CaPbMo2O8 (I-4) by PBEsol → volume per atom 14 Å³/atom
Li3Nd2(BO3)3 (P2_1/c) by r2SCAN+rVV10 → volume per atom 10 Å³/atom; vs measured: volume 10.29 Å³/atom (diffraction)
Mn3Co4Ga (Cmmm) by r2SCAN → volume per atom 12 Å³/atom
Mg2MnRh9 (P4/mmm) by r2SCAN → volume per atom 14 Å³/atom
MgAc2O4 (I4/mmm) by N12 → volume per atom 14 Å³/atom
YInGa2Br6 (R3) by r2SCAN+rVV10 → volume per atom 35 Å³/atom
CuBr2 (cupric bromide) (C2/m) by r2SCAN+U+rVV10 → volume per atom 25 Å³/atom; vs measured: volume 25.58 Å³/atom (293 K, diffraction)
MnN (manganese mononitride) (F-43m) by r2SCAN → volume per atom 11 Å³/atom
ZnCd5S4Te2 (P1) by r2SCAN → volume per atom 27 Å³/atom
Cs4Y3ScTe8 (R-3m) by r2SCAN+rVV10 → volume per atom 38 Å³/atom
CaMgMn2Ge2 (P4mm) by r2SCAN → volume per atom 20 Å³/atom
LaAlSn (P-6m2) by r2SCAN → volume per atom 27 Å³/atom
CsRbGeO2S (C2/m) by r2SCAN → volume per atom 25 Å³/atom
MgRh5Al6 (Immm) by r2SCAN → volume per atom 14 Å³/atom
La3Te2O (C2/m) by BEEF-vdW → volume per atom 28 Å³/atom
MgRu2Al10 (Cmcm) by r2SCAN → volume per atom 16 Å³/atom
In2SnP (P63/mmc) by HSE06 → volume per atom 24 Å³/atom
skutterudite Sn3Ir2S3 (R-3) by r2SCAN → volume per atom 21 Å³/atom
LaNiPuO6 (P-31c) by r2SCAN+U → volume per atom 14 Å³/atom
KCd2MnBr8 (P-1) by r2SCAN+U+rVV10 → volume per atom 31 Å³/atom
ordered In0.25Ga0.5Al0.25As (Amm2) by HSE06 → volume per atom 24 Å³/atom
Co5Al (P-62m), biaxially strained by +2% in the (0001) plane by PBEsol → volume per atom 11 Å³/atom
KPt2S3 (R-3m) by r2SCAN → volume per atom 23 Å³/atom; vs measured: volume 22.63 Å³/atom (diffraction)
AgTiO2 (C2/m) by r2SCAN+U → volume per atom 13 Å³/atom